Calculated properties

At the r2SCAN+rVV10 level, C14H16N2S4 [C2/c] shows a cell volume per atom of 10 Å³/atom. According to r2SCAN+rVV10, 1T-HfS2 [P-3m1] has a cell volume per atom of 22 Å³/atom. At the DFT-r2SCAN level, Bi3Au2Pd4 [C2/m, No. 12] shows a cell volume per atom of 20 Å³/atom. According to DFT-PBEsol, NbNaCs2OF5 [I4mm, No. 107] (under uniaxial strain of -0.5% in the [110] direction) has a cell volume per atom of 17 Å³/atom. According to MACE-MPA-0 (machine-learned potential), InCu3O2 [R-3m] has a cell volume per atom of 16 Å³/atom. According to DFT (LDA), HgZnTe2 [I-42d] (at 4.5 GPa) has a cell volume per atom of 28 Å³/atom. At the DFT-r2SCAN level, Tm2Pd2In [P4/mbm] shows a cell volume per atom of 21 Å³/atom. According to DFT-r2SCAN, orthorhombic Ni4B3 has a cell volume per atom of 8 Å³/atom. In the lab, Ni4B3 (Pnma) shows a volume of 8.36 Å³/atom (diffraction). At the r2SCAN+rVV10 level, BiCs3Te3 [Pnma, No. 62] (spin-unpolarized) shows a cell volume per atom of 51 Å³/atom. At the DFT-r2SCAN level, Ti3Bi2La2O12 [Fmm2, No. 42] shows a cell volume per atom of 13 Å³/atom. At the DFT-r2SCAN level, YPtAuZn [R3m] shows a cell volume per atom of 19 Å³/atom. According to DFT-HSE06, HgCd3Te4 [R3m, No. 160] has a cell volume per atom of 35 Å³/atom. At the MACE-MPA-0 (machine-learned potential) level, LaOF (lanthanum oxyfluoride) [P4/nmm, No. 129] shows a cell volume per atom of 14 Å³/atom. Experiment gives it a volume of 16.32 Å³/atom (diffraction). According to DFT-r2SCAN, GaSiCN [P3m1, No. 156] (spin-unpolarized) has a cell volume per atom of 11 Å³/atom. At the DFT-r2SCAN level, GaInCu2Se4 [I-4, No. 82] shows a cell volume per atom of 25 Å³/atom. According to DFT-r2SCAN, Fe4O5 [Cmcm] has a cell volume per atom of 10 Å³/atom. When it is measured, the volume is 9.94 Å³/atom (diffraction). At the DFT-r2SCAN level, SnAlTi6 [P-6m2, No. 187] shows a cell volume per atom of 17 Å³/atom. At the DFT-r2SCAN level, MgAuGa [Pnma] shows a cell volume per atom of 18 Å³/atom. When MgAuGa (P-62m) is measured, the volume is 17.62 Å³/atom (296 K, diffraction). According to DFT-HSE06, InAlAgLiS4 [I-4, No. 82] has a cell volume per atom of 22 Å³/atom. At the vdW-DF3-opt1 level, YCsTe2 [R3m, No. 160] shows a cell volume per atom of 38 Å³/atom. According to DFT-r2SCAN, Pt4TiZr2Hf [Pm, No. 6] has a cell volume per atom of 18 Å³/atom. According to DFT-r2SCAN, ZnAu2Cu [P4/mmm, No. 123] has a cell volume per atom of 15 Å³/atom. At the HSE12s level, TlNa2PSe4 [I-42m, No. 121] (at a pressure of 4 GPa) shows a cell volume per atom of 25 Å³/atom. According to DFT-r2SCAN, Sn2NbTi3 [P-3m1, No. 164] has a cell volume per atom of 18 Å³/atom. According to DFT-r2SCAN, CsVSe2 [C2/c] has a cell volume per atom of 35 Å³/atom. At the DFT-r2SCAN level, Ti2CdO5 [Cmcm, No. 63] shows a cell volume per atom of 12 Å³/atom. At the DFT-r2SCAN level, W3I7 [C2/c, No. 15] shows a cell volume per atom of 39 Å³/atom. According to DFT-r2SCAN, Au2AgCa4 [Cm, No. 8] has a cell volume per atom of 29 Å³/atom. At the DFT-r2SCAN level, AuCu6Pd5 [Immm, No. 71] shows a cell volume per atom of 13 Å³/atom. According to r2SCAN+rVV10, C2H18N18 [P-1, No. 2] has a cell volume per atom of 8 Å³/atom. In the lab, C2H18N18 (P-1) shows a volume of 8.80 Å³/atom (193 K, diffraction). According to r2SCAN+rVV10, BiCd2Rb2As [P4mm, No. 99] has a cell volume per atom of 32 Å³/atom. According to DFT-PBEsol, Cd3MgSr2 [Cm, No. 8] (remark: doubtful: two programs disagree under PBEsol) has a cell volume per atom of 28 Å³/atom.